tetragonal SrCaMo2O8 (I-4m2) / DFT-r2SCAN / band-gap shift per unit pressure: -0.4 meV/GPa / calculated slope of E_g versus the natural logarithm of volume: 0.03 eV / calculated change in the smallest direct energy gap per unit volumetric strain: 0.03 eV / modulus of hydrostatic compression: 71.9 GPa
triclinic FeH10C8O12 (P-1) / r2SCAN+U+rVV10 / band-gap shift per unit pressure: -154 meV/GPa / calculated slope of E_g versus the natural logarithm of volume: 3.61 eV / calculated change in the smallest direct energy gap per unit volumetric strain: 3.57 eV / slope of ln(magnetic moment) vs. ln(volume): -0.03 / modulus of hydrostatic compression: 23.4 GPa
Sr2MnO4 (I4/mmm) / r2SCAN+U / band-gap shift per unit pressure: 32.6 meV/GPa / calculated slope of E_g versus the natural logarithm of volume: -4.49 eV / calculated change in the smallest direct energy gap per unit volumetric strain: -4.49 eV / slope of ln(magnetic moment) vs. ln(volume): 0.42 / modulus of hydrostatic compression: 138 GPa; vs measured: bulk modulus 129 GPa (layered perovskite, quoted from earlier high-pressure experiment)
monoclinic Rb3VCl6 (C2/c) / r2SCAN+U+rVV10 / band-gap shift per unit pressure: -43.6 meV/GPa / calculated slope of E_g versus the natural logarithm of volume: 0.94 eV / calculated change in the smallest direct energy gap per unit volumetric strain: 0.94 eV / slope of ln(magnetic moment) vs. ln(volume): 0.03 / modulus of hydrostatic compression: 21.5 GPa
orthorhombic SrCo(AsO4)(OH) (P212121) / r2SCAN+U / band-gap shift per unit pressure: -1.8 meV/GPa / calculated slope of E_g versus the natural logarithm of volume: 0.16 eV / calculated change in the smallest direct energy gap per unit volumetric strain: 0.14 eV / slope of ln(magnetic moment) vs. ln(volume): 0.04 / modulus of hydrostatic compression: 87.7 GPa
ZnS (P3m1) / DFT-r2SCAN / band-gap shift per unit pressure: 58.6 meV/GPa / calculated slope of E_g versus the natural logarithm of volume: -4.60 eV / calculated change in the smallest direct energy gap per unit volumetric strain: -4.60 eV / modulus of hydrostatic compression: 78.6 GPa; vs measured: ZnS (phase not stated): pressure slope of the gap 57 meV/GPa (direct gap), bulk modulus 76.9 GPa
Ca3Fe2O6 (I4/mmm) / r2SCAN+U / band-gap shift per unit pressure: -6.5 meV/GPa / calculated slope of E_g versus the natural logarithm of volume: 0.87 eV / slope of ln(magnetic moment) vs. ln(volume): 0.15 / modulus of hydrostatic compression: 133 GPa
orthorhombic LaRhSe3 (Pnma) / DFT-r2SCAN / band-gap shift per unit pressure: -1.0 meV/GPa / calculated slope of E_g versus the natural logarithm of volume: 0.08 eV / calculated change in the smallest direct energy gap per unit volumetric strain: 0.12 eV / modulus of hydrostatic compression: 84.1 GPa
Ba2MnZrSe5 (Cmc21) / r2SCAN+rVV10 / band-gap shift per unit pressure: -51.7 meV/GPa / calculated slope of E_g versus the natural logarithm of volume: 2.18 eV / calculated change in the smallest direct energy gap per unit volumetric strain: 1.68 eV / slope of ln(magnetic moment) vs. ln(volume): 0.09 / modulus of hydrostatic compression: 42.1 GPa
tetragonal Ba2AlO3F (P4/nmm) / DFT-r2SCAN / band-gap shift per unit pressure: -12.6 meV/GPa / calculated slope of E_g versus the natural logarithm of volume: 1.19 eV / calculated change in the smallest direct energy gap per unit volumetric strain: 1.78 eV / modulus of hydrostatic compression: 94.7 GPa
CaSn2O4 (Imma) / DFT-r2SCAN / band-gap shift per unit pressure: -108 meV/GPa / calculated slope of E_g versus the natural logarithm of volume: 8.10 eV / modulus of hydrostatic compression: 74.8 GPa
monoclinic C12H14N4O4Zn (C2/c) / r2SCAN+rVV10 / band-gap shift per unit pressure: -63.6 meV/GPa / calculated slope of E_g versus the natural logarithm of volume: 1.06 eV / calculated change in the smallest direct energy gap per unit volumetric strain: 0.95 eV / modulus of hydrostatic compression: 16.6 GPa